DFT results

r²SCAN run on Li3Pd2Pt (space group P-3m1) finished: calculated density = 9.26 g/cc, energy relative to the most stable decomposition products = 62 meV atom⁻¹, cohesive energy = 3.53 eV per atom, density of states at the Fermi level = 0.39 per eV per atom
r²SCAN0 run on Na2ZrF6 (sodium hexafluorozirconate) (space group P312) finished: cell volume per atom = 14.4 Å^3/atom [measured: Na2ZrF6 (P21/c): volume = 13.34 Å³/atom (diffraction)]
LDA run on C (carbon) (space group R-3m), two-dimensional crystal, layer count 4 finished: cleavage energy Ecl = 0.17 J/m²
HSE run on YHSe (space group P-6m2) finished: calculated direct band gap = 2.74 eV
GGA-PBEsol run on B1 sodium fluoride, +1% equibiaxial strain in (001) finished: softest optical mode frequency at q = 0 (negative if unstable) = 223.3 cm-1
GGA-PBE run on ZnB2O4 (zinc metaborate) (space group P2_12_12) finished: calculated density = 2.76 g/cc, energy relative to the most stable decomposition products = 58 meV atom⁻¹, cohesive energy = 5.82 eV per atom [measured: ZnB2O4 (phase not stated): density = 4.2 g/cm³ (single crystal)]
r²SCAN run on NiIr3Si2 (space group P2_1/m) finished: calculated density = 14.92 g/cc, energy relative to the most stable decomposition products = 54 meV atom⁻¹, cohesive energy = 6.41 eV per atom, density of states at the Fermi level = 0.53 per eV per atom
PBE+D3(BJ) run on BiSbSeTe2 (space group R3m), two-dimensional crystal, thickness 1 layer finished: cleavage energy Ecl = 0.44 J/m²
the Wannier-Mott model (on r²SCAN's masses and permittivity) run on ScNb2O2N3 (space group Cmcm) finished: effective Bohr radius of the Mott-Wannier exciton = 12.3 Å, Wannier-Mott exciton binding energy = 0.073 eV
PET-OMat-S (machine-learned potential) run on HfPtSi (space group F-43m) finished: longitudinal acoustic velocity (polycrystalline average) = 4.844 km s⁻¹, transverse elastic wave velocity in the polycrystal = 2.510 km s⁻¹, θD^el = 314.3 K
HSE06@PBE run on ZnSiN2 (space group R-3m), +1.6% biaxial strain in the (0001) plane finished: calculated bandgap energy = 3.38 eV
PBEsol+DMFT at 600 K with a fixed double counting, paramagnetic run on VRuAs (space group Pnma), double counting: fixed, kelvin: 600 finished: paramagnetic DMFT band gap = 0.0 eV, DFT+DMFT mass enhancement factor = 2.3, DMFT Sommerfeld coefficient per mole of formula units = 19.6 mJ/(mol K²), DMFT long-time local moment along one axis in the paramagnetic state, maximum over sites = 1.2 Bohr magnetons, largest DMFT instantaneous local moment m_inst along the spin quantisation axis = 2.22 Bohr magnetons
MACE-MPA-0 (machine-learned potential) run on (11-20) ZrWC2 surface (space group P-6m2), 4.6-Å-thick slab finished: γ_surf = 2.86 J/m²
GGA-PBEsol run on Cu2O (copper(I) oxide) (space group Pn-3m) finished: softest optical mode frequency at q = 0 (negative if unstable) = 64.55 cm-1
GGA-PBE run on rock-salt LuS (space group Fm-3m), +0.75% biaxial strain in the (001) plane finished: cell volume per atom = 19.8 Å^3/atom [measured: unstrained LuS (Fm-3m): volume = 18.82 Å³/atom (diffraction)]
r²SCAN run on Ca3MgGe5O14 (space group P321) finished: static relative permittivity = 15.8
DD-r²SCANH with spin-orbit coupling run on CsHICl (space group Pbcm) finished: calculated bandgap energy = 6.32 eV
GGA-PBEsol run on SrCu (space group P6_3/mmc) finished: e-ph-limited resistivity at 300 K, minimised over current direction = 10.83 μΩ-cm, resistivity anisotropy ρ_max/ρ_min = 1.28, square-wire resistivity ρ (w = 8 nm, T = 300 K) = 22.8 μΩ-cm
LDA run on Ni2AgIn (space group Fm-3m) finished: E_form = -0.02 eV per atom
r²SCANh run on BC4N (space group P3m1) finished: cell volume per atom = 5.7 Å^3/atom
HSE run on CaPb2O3 (space group Immm) finished: calculated direct band gap = 1.47 eV
GGA-PBEsol run on Ge4STeSe2 (space group Pm) (remark: doubtful: it includes the strain energy of another functional's geometry) finished: formation energy referenced to the Pm phases of Ge4SSe3 and Ge4STe3 = 20.81 meV atom⁻¹
GGA-PBE run on Ta2Mo3B4 (space group Pmmn), no spin finished: calculated density = 11.17 g/cc, cohesive energy = 7.27 eV per atom, density of states at the Fermi level = 0.45 per eV per atom
r²SCAN run on Li3MnH5 (space group Cm) finished: net spin moment = 0.00 Bohr magnetons per atom